Computed values

[r²SCAN] Pd₂SbSc [#59]: electrons per atom (filled shells, Sb 5p) = 3.7, band centre from the Fermi level (filled shells, Sb 5p) = -4.12 eV
[r²SCAN] KLaO₆Ru₂ [#12]: mean distance from the Ru site to its 5 nearest neighbours = 1.972 Å
[PBEsol+U] orthorhombic CaO₃V [#62]: highest polar longitudinal frequency = 718 cm-1
[r²SCAN] Pd₃Sb₄Sr₂Zn [#115]: states at the Fermi level = 0.32 per eV per atom
[r²SCAN] LaCu2Ag2 [I4/mmm]: electrons per atom (filled shells, La 5d) = 2.3, band centre from the Fermi level (filled shells, La 5d) = -2.30 eV, electrons per atom (filled shells, La 4f) = 0.2, band centre from the Fermi level (filled shells, La 4f) = -1.97 eV, electrons per atom (filled shells, Cu 3d) = 9.7, band centre from the Fermi level (filled shells, Cu 3d) = -2.98 eV
[r2SCAN+U] CuF₁₂K₄Zn₃ [#139]: other spins edge below the valence band top = 0.29 eV, other spins edge above the conduction band bottom = 2.01 eV
[r2SCAN+rVV10] ordered Na₀.₅Li₀.₅SnI₃ [#146]: field gradient Vzz (Na) = 0.035 ×10²¹ V/m², field gradient's asymmetry (Na) = 0.00, quadrupole coupling size (Na) = 0.088 MHz, highest NQR line (Na) = 0.044 MHz, field gradient Vzz (Li) = 0.00 ×10²¹ V/m²
[r²SCAN] triclinic CaHO₄P [#1]: static dielectric constant = 8.2
[r²SCAN] NaInO2 [R-3m], (0001) surface, ending in half a plane of Na over O, from the bulk band edges: surface electron affinity = -0.07 eV
[r²SCAN] FeMn₅ [#12]: nearest neighbours (Mn–Fe) = 2.55 Å
[PET-MAD-S 1.6 (machine-learned potential)] CuFSeSr [#129]: volume = 18.2 Å³ per atom [lab value: volume = 18.25 Å³/atom (diffraction)]
[r2SCAN+rVV10] BaPd₂Sn [#59]: net magnetic moment = 0.00 μB per atom
[r²SCAN] CaP₂Pd₂ [#123]: reflectance (450 nm) = 37 %, reflectance (550 nm) = 41 %, reflectance (633 nm) = 43 %, reflectance (650 nm) = 44 %
[HSE] LiAuS [Fddd]: calculated band gap = 2.22 eV
[HSE] sulvanite Cu₃NbSe₄ [#215]: calculated band gap = 2.26 eV [lab value: band gap = 2.14 eV (powder, optical absorption)]
[r2SCAN+rVV10] C2/m Nb2Se(100) on P-3m1 Nd2O3(0001) (remark: this method failed a lab check: work of separation): work of separation = 1.22 J/m²
[r2SCAN+U] LuO₃V perovskite, (100) facet, 2 O termination above Lu: moment within spheres of topmost atoms (V) = 1.44 μB
[r2SCAN with HSE06 band edges] ErNaS₂ [#166], V_Er, at the defect's most favorable μ limit (remark: further charges may be stable): formation energy with Fermi level at valence band top (charge -3) = 6.81 eV
[r²SCAN] SeV [#194], (101̄2) facet, Se termination above 2 V: surface energy = 1.00 J/m²
[r²SCAN] LaCoN3 [P-1]: mean Bader charge (La) = 1.92 e, mean Bader charge (Co) = 0.64 e, mean Bader charge (N) = -0.86 e
[r2SCAN+rVV10] H₂LuNO₅ [#4]: mean electron effective mass = 10.00 electron masses
[SCAN] F₆Mn₂Pb [#162]: net magnetic moment = 1.11 μB per atom
[HSE] K2USn2S6 [C2/m]: calculated band gap = 1.42 eV
[r²SCAN] B₂Rh₂Sc [#139]: interband ε2 (3 eV) = 12, interband ε2 (5 eV) = 10
[PET-OMat-S (machine-learned potential)] B₂BaIr₃ [#191]: lowest optical phonon at the zone centre (negative if imaginary) = 77.96 cm⁻¹
[rVV10] NbSe₂ [#205]: formation energy = -0.40 eV per atom
[HSE] BrF₂HgK [#11]: calculated least direct gap = 3.73 eV, calculated band gap with spin-orbit coupling = 3.63 eV, calculated least direct gap with spin-orbit coupling = 3.67 eV
[r2SCAN+rVV10 with HSE06 band edges] monoclinic SrBiO₃(011) with a face-centered cubic gold(111) overlayer (remark: this method failed a lab check: a barrier's change between two metals on one substrate): electron barrier = 0.426 eV, hole barrier = 0.663 eV
[HSE] F as an interstitial at the interface of AlN on GaN(0001), 2.85×10¹⁴ per cm²: segregation energy (from the interior of GaN) = -0.52 eV, segregation energy (from the interior of AlN) = 0.29 eV, partition energy (inside AlN less inside GaN) = -0.81 eV
[HSE] Al₃CoCuRh [#38], (010) facet, 6.2 Å slab (remark: doubtful): work function = 4.82 eV
[r²SCAN] ThAl4C4 [I4/m]: elastic constant (C11) = 330 GPa, elastic constant (C12) = 91.9 GPa, elastic constant (C13) = 76.9 GPa, elastic constant (C33) = 399 GPa, elastic constant (C44) = 102 GPa, elastic constant (C66) = 99.9 GPa
[r2SCAN+rVV10] Bi₃Br₄NdO₄ [#38] (remark: 4f levels left out): energy above hull = 0.0 meV/atom, density = 7.63 g/cm³, formation energy with spin-orbit coupling = -1.684 eV/atom